Simulation summary

NH₅VSe₂O₇ (P2₁/m, monoclinic) / r²SCAN+U / computed E_gap: 2.00 eV
CdBa₂B₂O₆ (C2/m, monoclinic), uniaxial strain ∥ [010]: +2% / N12 / computed E_gap: 3.52 eV
CdSb₄O₉ (P2/c, monoclinic) / DFT-HSE06 / computed E_gap: 3.36 eV
BaSr4Ni (C2/c) / DFT-r2SCAN / computed E_gap: 0.00 eV
Sc₂MgZn intermetallic (P4/mmm, tetragonal), in the unit cell of Sc₂AgZn / DFT-PBEsol / computed E_gap: 0.00 eV
potassium sodium cobalt fluoride K₃Na₃CoF₈ (R3̄m, rhombohedral) / DFT-HSE06 / computed E_gap: 5.02 eV
Zn2Mo3O8 (P63mc), on the r2SCAN+U structure / G₀W₀@HSE06 / computed E_gap: 3.31 eV; vs expt.: band gap 1.75 eV (polar hexagonal A2Mo3O8 (kamiokite type), single crystal, optical transmittance)
hcp argon (P6₃/mmc, hexagonal) / HSE06+D3 / computed E_gap: 10.20 eV; vs expt.: Ar (Fm-3m): band gap 14.16 eV (limit of the j=3/2 exciton series)
CsYSeO₃Cl₂ (P2₁/c, monoclinic) / DFT-HSE06 / computed E_gap: 5.96 eV
Be₃K₂SiAs₄ (C222, orthorhombic) / DFT-HSE06 / computed E_gap: 1.52 eV
tetragonal strontium hafnate (I4/mcm, tetragonal) / GW (G₀W₀@r²SCAN) / computed E_gap: 6.39 eV; vs expt.: SrHfO3 (cubic perovskite, Pm-3m): band gap 6.1 eV
inverse spinel cobalt orthotitanate (Imma, orthorhombic) / GW (G₀W₀@r²SCAN) / computed E_gap: 1.46 eV
zinc indium selenide Zn₃In₂Se₆ (R3, rhombohedral) / DD-RSH-CAM / computed E_gap: 2.04 eV
BiSbTe (C2/m, monoclinic), pressurized to 1 GPa / r²SCAN+D4 / computed E_gap: 0.00 eV
silver cadmium scandium bromide AgCdScBr₆ (P3̄1c, trigonal) / DFT-HSE06 / computed E_gap: 3.56 eV
YZrIn intermetallic (P6₃/mmc, hexagonal), in the unit cell of ScZrIn / DFT-HSE06 / computed E_gap: 0.00 eV